Computed values

compound	symmetry	system	experiment	theory	remark	computed electronic band gap [eV]
TiRhP	P-62m	-	-	r2SCAN	-	0.0
SnS2	R-3m	-	SnS2 (2H polytype, hexagonal layered, P-3m1): band gap = 2.48 eV (single crystal, 0 K, FTIR optical absorption)	N12-SX	-	2.3
Cu3TaTeSe2S	Cm	-	-	HSE06	-	2.3
GaSnS3	P21	-	-	HSE06	-	0.0
hexagonal SmPO4	-	-	-	r2SCAN	4f levels left out	6.0
alpha-Zn2V2O7	C2/c	-	-	r2SCAN+D3(BJ)	-	2.8
CsCd4Bi3	P4/mmm	-	-	TASK	-	0.0
YRhGa3Ge	I4mm	-	-	r2SCAN	-	0.0
FrPt2Se3	R-3m	-	-	HSE06	-	1.8
CsKRb2Li4Te4	I4mm	-	-	rev-vdW-DF2	-	2.3
m-Nb12O29	-	-	-	r2SCAN	-	0.0
Br	P21/c	-	-	PBEsol0	-	2.7
CuInS2	Fdd2	I-42d order	CuInS2 (chalcopyrite, I-42d): band gap = 1.53 eV	r2SCANh	-	1.0
La3SbN2	Pmmn	-	-	HSE06	-	0.2
Li3PmSm2Te6	C2/m	-	-	r2SCAN+rVV10	4f levels left out	1.1
CdSiAsP	Cc	-	-	HSE06	-	1.8